At the r²SCAN level, Ni2Pd3 (space group I4/mmm) shows a density of 10.86 g/cm³, an energy above competing phases of 27 meV/atom, a cohesive energy of 4.31 eV/atom and a states at Fermi level of 1.07 per eV per atom.

At the r²SCAN level, CeGdCu2O2Te2 (space group P4mm) shows a quadrupole coupling size (Cu) of 3.26 MHz, a highest NQR line (Cu) of 1.70 MHz, a field gradient Vzz (O) of -0.94 ×10²¹ V/m², a field gradient's asymmetry (O) of 0.33, a quadrupole coupling size (O) of 0.579 MHz and a highest NQR line (O) of 0.170 MHz.

According to PET-OMat-S (machine-learned potential), V4CrMn (space group P4/mmm) (-1.2% (100) biaxial strain) has an energy relative to the unstrained cell of 4.314 meV/atom and a mean in-plane stress, positive in tension of -4.635 GPa.

At the r²SCAN level, Mn4FeB5 (space group Pnma) shows a density of 6.62 g/cm³, an energy above competing phases of 3 meV/atom, a cohesive energy of 5.29 eV/atom and a states at Fermi level of 0.28 per eV per atom.

At the r²SCAN+rVV10 level, glassy Hf0.72Sr0.28O1.29N0.28 (remark: a learned potential made the glass; this method failed its lab check; its conductivities tend to be low) shows a Allen-Feldman thermal conductivity (600 K) of 0.815 W/(m K).

According to r²SCAN, Mn2RuAl (space group F-43m) has a bulk modulus of 147 GPa.

At the DFT-LDA level, Nb3Pd (space group Pm-3n) shows a volume of 16.5 Å³/atom.

At the HSE level, InPS4 (space group I-4) shows a computed band gap of 3.58 eV. Experiment gives it a band gap of 3.44 eV.

According to r²SCAN, PtHfIrO6 (space group P312) has a volume of 11.2 Å³/atom.

At the DFT-LDA level, Mg2ZnO3 (space group Cc) shows a formation energy of -2.35 eV/atom.

According to r²SCAN + SOC, LaCuS2 (space group P21/c) has a valence spin splitting of 0.00 meV, a valence spin splitting coefficient α of 0.00 eV Å, a conduction spin splitting of 0.00 meV and a conduction spin splitting coefficient α of 0.00 eV Å.

According to GGA-PBEsol, Mn5Ge3 (space group P63/mcm) has a plasma energy (carriers by spin, majority) of 1.9 eV, a states at Fermi level (carriers by spin, majority) of 0.26 per eV per atom, an electron phonon coupling lambda (carriers by spin, majority) of 0.40, a transport electron phonon coupling (carriers by spin, majority) of 0.40, a plasma energy (carriers by spin, minority) of 1.4 eV and a states at Fermi level (carriers by spin, minority) of 0.52 per eV per atom.

According to r²SCAN, ordered Hf0.5Zr0.5Ge2 (space group Amm2) has an interband ε2 (0.5 eV) of 45, an interband ε2 (0.75 eV) of 38, an interband ε2 (1 eV) of 34, an interband ε2 (1.25 eV) of 32, an interband ε2 (1.5 eV) of 30 and an interband ε2 (2 eV) of 27.

At the GW (G0W0@r²SCAN) level, Ga2TeSe (space group P-6m2) (-2.4% uniaxial strain along [11-20]) shows a computed smallest direct gap of 1.572 eV. As measured, GaTe0.5Se0.5 (alloy, monoclinic, C2/m) has a band gap of 1.8 eV (nanostructure, photoluminescence).

At the r²SCAN+rVV10 and r²SCAN level, ZnInGaTe2Se2 (space group C2) shows a strongest infrared line of 198 cm-1, a strongest infrared line's intensity of 234 km/mol, a total infrared intensity of 1186 km/mol and a highest polar longitudinal frequency of 250 cm-1.

According to r²SCAN with HSE06's shift, glassy SnO2–In2O3–Ga2O3–Al2O3 (61.1 mol% SnO2, 14.6 mol% In2O3, 12.5 mol% Ga2O3, 11.8 mol% Al2O3) (remark: a learned potential made the glass) has a computed Tauc gap of 2.674 eV and a refractive index at 633 nm of 1.974.